DFT results

Zr (Fm3̄m) was studied in LDA, where its density of states within about 0.4 eV of the Fermi energy equals 1.431 states/eV per atom.
Within r2SCAN, MoWC₂ (Pmc2₁) ((2+2) SL) is found to have a density of states within about 0.4 eV of the Fermi energy of 0.173 states/eV per atom.
Within r2SCAN, BaSrPd₄As₄ (C2/m) is found to have a density of states within about 0.4 eV of the Fermi energy of 0.439 states/eV per atom.
Within PBE, Hf₃Al₃C₅ (P6₃/mmc) is found to have a density of states within about 0.4 eV of the Fermi energy of 0.081 states/eV per atom.
Within r2SCAN, beta-Fe₂PO₅ (I4₁/amd) (+1% uniaxial strain parallel to [110]) (remark: doubtful: the result may have an error that comes from the set-up or the analysis) is found to have a density of states within about 0.4 eV of the Fermi energy of 0.134 states/eV per atom.
A S atom occupying a N lattice site (next to 1 Hf, 4 Ti and 1 Zr) in Hf₂ZrTi₃N₆ (P2/m) (dopant: S, 16.7%) was studied in PBE, where its density of states within about 0.4 eV of the Fermi energy equals 0.467 states/eV per atom.
Rh₂AlZn (P4/mmm) was studied in WC, where its density of states within about 0.4 eV of the Fermi energy equals 0.324 states/eV per atom.
TiNbAl₆ (P4/mmm) was studied in PBEsol, where its density of states within about 0.4 eV of the Fermi energy equals 0.326 states/eV per atom.
Within PBE, Hf₂CN (C2) is found to have a density of states within about 0.4 eV of the Fermi energy of 0.218 states/eV per atom.
Within LDA, a neutral Mg vacancy in MgAg (R3̄m) (32-atom supercell) is found to have a density of states within about 0.4 eV of the Fermi energy of 0.321 states/eV per atom.
Measurements on TaC (Fm-3m) find a plasma energy of 7.9 eV (fit to optical phase data). Within PBEsol, rocksalt TaC (Fm3̄m) is found to have a density of states within about 0.4 eV of the Fermi energy of 0.311 states/eV per atom, a direction-averaged Drude plasma frequency of 8.287 eV and a direction-averaged ρλ of 6.963 10⁻¹⁶ Ω m².
Ni₃N (P6₃22) was studied in PBE, where its density of states within about 0.4 eV of the Fermi energy equals 0.658 states/eV per atom.
HfTa₃C₄ (Pm3̄m) was studied in PBEsol, where its density of states within about 0.4 eV of the Fermi energy equals 0.284 states/eV per atom and its Γ-point frequency of the computational cell's topmost phonon branch equals 665.1 cm⁻¹.
A Hf atom occupying a Ti lattice site in TiB (Pnma) (dopant: Hf, 6.25%) was studied in PBEsol, where its density of states within about 0.4 eV of the Fermi energy equals 0.534 states/eV per atom.
Within LDA, InGaSb₂ (C222) ([010], [100] shear strain component = +3%) is found to have a density of states within about 0.4 eV of the Fermi energy of 0.404 states/eV per atom.
Within SCAN, Ag₃Rh (Pm3̄m) is found to have a density of states within about 0.4 eV of the Fermi energy of 0.701 states/eV per atom and a mixing energy relative to Rh and Ag in the Fm3̄m structure of 246.6 meV/atom.
Within PW91, WTi₂VO₈ (Pmmm) (-0.5% uniaxial strain parallel to [100]) is found to have a density of states within about 0.4 eV of the Fermi energy of 0.475 states/eV per atom, a DOS spin polarization near E_F of 56.50 %, a maximum local spin moment of 1.295 μB, an energy relative to the unstrained structure of 0.251 meV/atom and an axial stress under uniaxial loading (tensile positive) of -1.462 GPa.
Within WC, AgAu (P4/mmm) ((1+1) SL) (remark: doubtful: the k-mesh, or the interpolation on it, may be too coarse) is found to have a density of states within about 0.4 eV of the Fermi energy of 0.266 states/eV per atom.
Bi (P6₃/mmc) was studied in rSCAN, where its density of states within about 0.4 eV of the Fermi energy equals 0.592 states/eV per atom.
Ca3La (Pm-3m) was studied in PBE+D3(BJ) (remark: doubtful), where its density of states within about 0.4 eV of the Fermi energy equals 1.772 states/eV per atom.
Ta₂Mo₂SeTe₇ (Pm) (biaxially strained by +0.75% in the (001) plane) was studied in rVV10, where its density of states within about 0.4 eV of the Fermi energy equals 0.488 states/eV per atom, its energy relative to the unstrained structure equals 1.097 meV/atom and its average of the two in-plane principal stresses (tension taken as positive) equals 0.959 GPa.
Ti₂TaNbO₈ (Pm) was studied in PBEsol (remark: doubtful), where its density of states within about 0.4 eV of the Fermi energy equals 0.458 states/eV per atom.
Within PBE, BaSrCuO₂Te (P4mm) ((1+1) SL) is found to have a density of states within about 0.4 eV of the Fermi energy of 0.293 states/eV per atom.
Within PBEsol, Ta₃Al₅ (Pmmm) is found to have a density of states within about 0.4 eV of the Fermi energy of 0.494 states/eV per atom.